Simulation summary

At the r2SCAN meta-GGA level, Zr2C [P42/mnm] shows a calculated band gap of 0.0 eV.

According to r2SCAN meta-GGA, LiK3P2O7 [C2221] has a strongest Raman line of 1011 cm-1, a strongest Raman line percent of area of 38, a strongest Raman line efficiency of 34 ×10⁻⁹ per cm per sr, a total Raman efficiency of 91 ×10⁻⁹ per cm per sr and a mean electronic permittivity of 2.33.

At the r2SCAN meta-GGA level, In2Ni2Ca3 [Pbcm] shows a calculated band gap of 0.0 eV.

According to r²SCAN and r²SCAN+rVV10, In2Sr5P6 [Pbam] has a highest polar longitudinal frequency of 317 cm-1.

At the r2SCAN meta-GGA level, MoO3 [P63/m] shows a nearest neighbours (Mo–O) of 1.67 Å.

At the r2SCAN meta-GGA level, a ZnO(10-10) slab shows a surface ionization energy of 5.9 eV. Experiment gives it a surface ionisation energy of 7.82 eV ((10-10) face).

At the r2SCAN meta-GGA level, Au6Cu5Mn [P2/m] shows a states at the Fermi level of 0.30 per eV per atom.

At the r2SCAN meta-GGA level, monoclinic HfO2 shows a volume of 12 Å³/atom. As measured, HfO2 (P21/c) has a volume of 11.53 Å³/atom (diffraction).

At the r²SCAN+D3(BJ)-ATM level, AlCuCa [Pnma] shows a volume of 19 Å³/atom.

At the r²SCAN+rVV10 with HSE06 band edges level, hexagonal MoS2 (0001) on top of AgAlTe2 (103) shows a valence offset (film less substrate) of -0.320 eV and a conduction offset (film less substrate) of -0.836 eV.

At the r2SCAN meta-GGA level, BaFeN3 [Cmcm] shows a distance to the next valence band of its spin of 0.77 eV.

According to r²SCAN+rVV10 shifted to the HSE06 gap, C6H13N3O2S [P-1] has a refractive index at long wavelengths of 1.66, an electronic permittivity of 2.76, a refractive index at 589 nm of 1.69, a birefringence at long wavelengths of 0.211, a birefringence at 589 nm of 0.229 and a Abbe number of 41.

At the PBEsol+DMFT level, ZnRh2Ge [P4/mmm] shows a largest lasting moment of a d shell in the paramagnet of 0.040 μB, a largest instantaneous moment of a d shell of 1.129 μB and a mass enhancement of the quasiparticles of 1.090.

At the r²SCAN with HSE06 band edges level, magnesium incorporated on the copper sublattice in W2CuBiO8 [P-1] (growth conditions giving the lowest defect formation energy) (remark: further charges may be stable) shows a formation energy with Fermi level in mid gap of 0.97 eV.

According to r²SCAN + spin-orbit coupling, p-type conduction in M'-TaYO4 has a Seebeck coefficient at 300 K (doping 1e+18 per cm³) of 609 μV/K, a Seebeck coefficient at 300 K (doping 1e+19 per cm³) of 412 μV/K, a Seebeck coefficient at 300 K (doping 1e+20 per cm³) of 224 μV/K and a Seebeck coefficient at 300 K (doping 1e+21 per cm³) of 87 μV/K.

According to r2SCAN meta-GGA, CuRh4Nb3 [Pmma] has a width of hyperbolic range of 0.00 eV and a mean interband ε2 from 800 to 2500 nm of 67.

At the r²SCAN+rVV10 level, RbUSe2 [P63/mmc] shows a net magnetic moment of 0.8 μB/atom.

According to r²SCAN+rVV10, Ni3S2 (01-12)/GaAs (110) (remark: this method failed a lab check: work of separation) has a work of separation of 1.87 J/m².

At the r2SCAN meta-GGA level, Zn3BO3F3 [P63/m] shows a binding energy of a hydrogen-like donor of 135.91 meV, an orbital radius of a hydrogen-like donor of 6.8 Å and a static permittivity that screens a point charge of 8.2.

At the r2SCAN meta-GGA level, Pt2Ge3 [Pnma] shows a volume of 18 Å³/atom.

According to HSE06 hybrid DFT, a film, in (100) orientation, of GaAgSc (~9 Å thick ({11-20} of the parent hexagonal lattice)) has a calculated band gap of 0.0 eV.

At the N12-SX level, Ga7P4Sb3 [R3m] shows a calculated smallest direct gap of 0.402 eV.

At the r²SCAN+rVV10 level, a PdRb2Se2(010) slab [Immm] (terminated by Se over Rb2Pd) shows a surface energy of 0.6 J/m2.

At the r2SCAN meta-GGA level, ZnNbTa2 [P4/mmm] shows a field gradient Vzz (Ta) of 4.08 ×10²¹ V/m², a field gradient's asymmetry (Ta) of 0.00, a quadrupole coupling size (Ta) of 313 MHz, a highest NQR line (Ta) of 67.0 MHz, a field gradient Vzz (Nb) of 5.07 ×10²¹ V/m² and a field gradient's asymmetry (Nb) of 0.00.